First-principles data

Calculations on HfO$_4$Sn [Cmmm, #65] with PBEsol yield a conduction-band effective mass of 0.33 m0.
Calculations on BaCo2Se4 [I4/m] with r2SCAN+rVV10 yield an enthalpy of formation of -0.81 eV/atom.
With HSE06, we obtain for La$_2$NbO$_6$Tl [C2/m, #12] a theoretical smallest direct gap of 4.56 eV, a mass per unit volume of 6.92 g/cm³ and a decomposition energy ΔE$_d$ (compound minus competing phases) of 10 meV per atom.
With r2SCAN+rVV10, we obtain for HfNaS$_2$ [R-3m, #166] a mean atomic volume of 19.1 Å3/atom.
Calculations on TbZrS2 [R-3m] with r2SCAN yield a mass per unit volume of 6.71 g/cm³, a decomposition energy ΔE$_d$ (compound minus competing phases) of 152 meV per atom and a total density of states (TDOS) at E$_F$ of 0.45 per eV per atom.
As measured, In2O3 (cubic, Ia-3) has an electron mass of 0.3 m_e. With PBE, we obtain for corundum-type indium(III) oxide [R-3c, #167] a conduction-band effective mass of 0.14 m0.
Calculations on NbGa4 [P4/nmm] with PBE yield a mean atomic volume of 16.7 Å3/atom.
Calculations on hafnium diselenide (HfSe$_2$) [R-3m, #166] with HSE06+D3 yield a mean atomic volume of 24.4 Å3/atom.
With LDA, we obtain for TiWRuIr [P4mm] a theoretical bandgap of 0.00 eV.
Measurements on unstrained AgInO2 (3-layer polytype, R-3m) find a band gap of 2.05 eV (powder, diffuse reflectance). Calculations on delafossite AgInO2 [R-3m] (+1% biaxial strain in the (0001) plane) with HSE06@PBE yield a theoretical bandgap of 1.55 eV.
Calculations on S$_4$TaW [P-3m1, #164] (under biaxial strain of +2.4% in the (0001) plane, other dimensions fixed) with PBE+D3(BJ) (remark: doubtful) yield a D(E) averaged from about 0.4 eV below to about 0.4 eV above E$_F$ of 0.325 states/eV per atom.
With r2SCAN+rVV10, we obtain for cesium hexachloroniobate(V) (CsNbCl$_6$) [F-43m, #216] an enthalpy of formation of -1.83 eV/atom.
Calculations on CuNb$_2$O$_8$Rh [Imm2, #44] with r2SCAN+rVV10 yield a max. atomic moment of 0.88 μB, a saturation magnetisation μ_0M_s of 0.18 T, an absolute spin polarisation at the Fermi level of 92 % and an energy by which FM order is favored over the best competing order of 20.3 meV per magnetic atom.
With r2SCAN+rVV10, we obtain for Li3ZnInGe2 [R3m] a total magnetic moment per atom of 0.00 μB per atom.
With r2SCAN, we obtain for B$_4$F$_2$O$_5$ [Pna2$_1$, #33] an optical dielectric constant calculated with r2SCAN of 2.48.
With r2SCAN, we obtain for AsRh$_2$ [P4/nmm, #129] a bulk modulus K of 196 GPa.
With r2SCAN+rVV10, we obtain for CoMn$_3$O$_8$Rb [R-3m, #166] a theoretical smallest direct gap of 1.75 eV.
Calculations on NbCo2Al [P4/mmm] with LDA yield a D(E) averaged from about 0.2 eV below to about 0.2 eV above E$_F$ of 0.692 states/eV per atom and a ⟨v$_F$⟩ of 4.046 10⁵ m/s.
Calculations on AlGa$_2$InP$_4$ [P-4m2, #115] with PBE+D4 yield a mean atomic volume of 21.5 Å3/atom.
Calculations on K2Zn2O3 [P21/c] (temperature: 300) with Boltzmann equation in PET-MAD, on a structure that the potential relaxed and DFT didn't yield an average phonon thermal conductivity at 300 K from Boltzmann transport with an ML potential of 3.49 W m⁻¹ K⁻¹, a lattice thermal conductivity (LTC) along the highest-LTC direction, MLFF-based BTE, 300 K of 4.28 W m⁻¹ K⁻¹, a Boltzmann-transport lattice thermal conductivity κ$_l$ along the poorest-conducting direction at 300 K from a machine-learned force field of 2.93 W m⁻¹ K⁻¹, a highest-to-lowest directional ratio of lattice thermal conductivity κ$_l$ at 300 K obtained by solving the BTE with a machine learning potential (MLP) of 1.46, an average lattice thermal conductivity without isotope scattering at 300 K from the Boltzmann transport equation with a machine-learned interatomic potential of 3.51 W m⁻¹ K⁻¹ and an avg. phonon linewidth/frequency (300 K, BTE, ML potential) of 3.0 %.
With HSE06, we obtain for Ag$_3$AsSe$_3$ [R3c, #161] a theoretical smallest direct gap of 1.88 eV.
With PBE+D3(BJ), we obtain for a sheet of Mo$_2$SeTe$_3$ [Pm, #6] (2-layer-thick film) a cleavage energy of 0.58 J m-2.
With r2SCAN, we obtain for elpasolite Br$_6$Cs$_2$NaY [Fm-3m, #225] a theoretical smallest direct gap of 4.73 eV.
Calculations on BaNi$_2$ [P2$_1$/m, #11] with r2SCAN yield an enthalpy of formation of 0.05 eV/atom.